DFT results

* beryllium zinc selenide BeZnSe2 in No. 160, +1.5% isotropic strain within the (0001) plane: r2SCAN calculated smallest direct gap 2.950 eV
* ordered In0.75Al0.25P in No. 160, +2% isotropic strain within the (0001) plane: r2SCAN+rVV10 calculated smallest direct gap 1.393 eV [measured: In0.75Al0.25P (alloy, P63mc): band gap 2.05 eV (nanostructure, 300 K, cathodoluminescence)]
* rubidium yttrium sulfide RbYS2 in No. 166, constrained to the KYS2 lattice: HSE06@PBE calculated smallest direct gap 3.897 eV
* yttrium scandium gallium nitride YScGaN3 in No. 156: WC calculated smallest direct gap 1.734 eV
* BeO in P42/mnm: GW (G₀W₀@PBEsol) calculated smallest direct gap 9.986 eV [measured: BeO (wurtzite, P63mc): band gap 10.6 eV]
* ordered Sn0.5Si0.5O2 in No. 141, (110) surface plane, 11.6 Å thick film: r2SCAN calculated smallest direct gap 2.310 eV
* Al2As2GaP in No. 156, at 0.5 GPa: GW (G₀W₀@PBE) calculated smallest direct gap 2.076 eV
* LiF in Fm-3m, -0.5% biaxial strain in the (111) plane: GW (G₀W₀@PBE) calculated smallest direct gap 13.62 eV [measured: unstrained LiF (Fm-3m): band gap 13.6 eV (direct, at zone centre)]
* ordered Ga0.5Al0.5N in No. 26: LDA calculated smallest direct gap 3.134 eV
* sodium indium selenide NaInSe2 in No. 166: HSE06@PBE calculated smallest direct gap 2.075 eV
* BiSbSeTe2, freestanding sheet, bilayer, 0° twist, Te atop Se: HSE06 calculated smallest direct gap 0.759 eV
* Al3P2Sb in No. 119, -0.8% isotropic strain within the (001) plane: HSE06@PBE calculated smallest direct gap 1.839 eV